DFT results

Calculations on hexagonal Hf$_2$Ga$_3$C$_4$ (space group P6$_3$/mmc) with DFT-LDA yield a bulk modulus B$_0$ of 202 GPa.
Calculations on tetragonal Ru$_3$Ni (space group P4/mmm) with PET-OMat-S (machine-learned potential) yield a bulk modulus B$_0$ of 261 GPa.
With r2SCAN+rVV10, we obtain for monoclinic C$_7$H$_8$N$_4$S (space group P2$_1$) a bulk modulus B$_0$ of 12 GPa.
With r2SCAN meta-GGA, we obtain for rhombohedral BaCa$_2$Zn$_2$CdSn (space group R3m) a bulk modulus B$_0$ of 32 GPa.
With r2SCAN meta-GGA, we obtain for tetragonal Co$_2$RuGaC (space group P4/mmm) a bulk modulus B$_0$ of 226 GPa.
Calculations on triclinic SrMo$_2$(PO$_4$)$_3$ (space group P$\bar{1}$) with r2SCAN+U yield a bulk modulus B$_0$ of 56 GPa.
With r2SCAN meta-GGA, we obtain for orthorhombic ZrSnO$_4$ (space group Cmmm) a bulk modulus B$_0$ of 209 GPa.
With r2SCAN+rVV10, we obtain for tetragonal AgCu$_2$SbTe$_4$ (space group I$\bar{4}$2m) a bulk modulus B$_0$ of 53 GPa.
Calculations on monoclinic MoP$_2$O$_6$ (space group C2/c) with r2SCAN+U yield a bulk modulus B$_0$ of 40 GPa.
Calculations on tetragonal MoFe$_8$ (space group I4/mmm) with DFT (PBEsol) (remark: doubtful) yield a bulk modulus B$_0$ of 226 GPa.
With r2SCAN meta-GGA, we obtain for hexagonal ScPd$_2$Ga$_3$ (space group P6/mmm) a bulk modulus B$_0$ of 129 GPa.
With r2SCAN meta-GGA, we obtain for cubic SrBrCl (space group F$\bar{4}$3m) a bulk modulus B$_0$ of 34 GPa.
Calculations on Ag2AuS2 (space group I4/mmm) with r2SCAN+rVV10 yield a bulk modulus B$_0$ of 63 GPa.
With RPA, we obtain for MnAl$_2$O$_4$ spinel (space group Fd$\bar{3}$m) (using the r2SCAN+U-optimized structure) a bulk modulus B$_0$ of 196 GPa. Experimentally, MnAl2O4 (Fd-3m) has a bulk modulus of 200 GPa (single crystal, Brillouin scattering).
With r2SCAN meta-GGA, we obtain for triclinic La$_2$Te$_4$SO$_{14}$ (space group P$\bar{1}$) a bulk modulus B$_0$ of 42 GPa.
Calculations on tetragonal RbNi$_2$P$_2$ (space group I4/mmm) with r2SCAN meta-GGA yield a bulk modulus B$_0$ of 47 GPa.
Calculations on cubic PtS (space group Fm$\bar{3}$m) with DFT (PBEsol) yield a bulk modulus B$_0$ of 179 GPa.
With r2SCAN meta-GGA, we obtain for rhombohedral Dy$_3$Ni$_7$Be$_2$ (space group R$\bar{3}$m) a bulk modulus B$_0$ of 139 GPa.
With r2SCAN meta-GGA, we obtain for Cs2KAsO4 (space group P21/m) a bulk modulus B$_0$ of 30 GPa.
With r2SCAN meta-GGA, we obtain for VCo4Pt (space group P6/mmm) a bulk modulus B$_0$ of 198 GPa.
Calculations on CaTi4S8 (space group C2/m) with r2SCAN meta-GGA yield a bulk modulus B$_0$ of 48 GPa.
With r2SCAN meta-GGA, we obtain for tetragonal Mn$_2$CoIr (space group I$\bar{4}$m2) a bulk modulus B$_0$ of 157 GPa.
With PET-OMAD-S (machine-learned potential), we obtain for rhombohedral RhAl (space group R$\bar{3}$m) a bulk modulus B$_0$ of 190 GPa.
With r2SCAN meta-GGA, we obtain for YCuGa5 (space group P4/mmm) a bulk modulus B$_0$ of 79 GPa.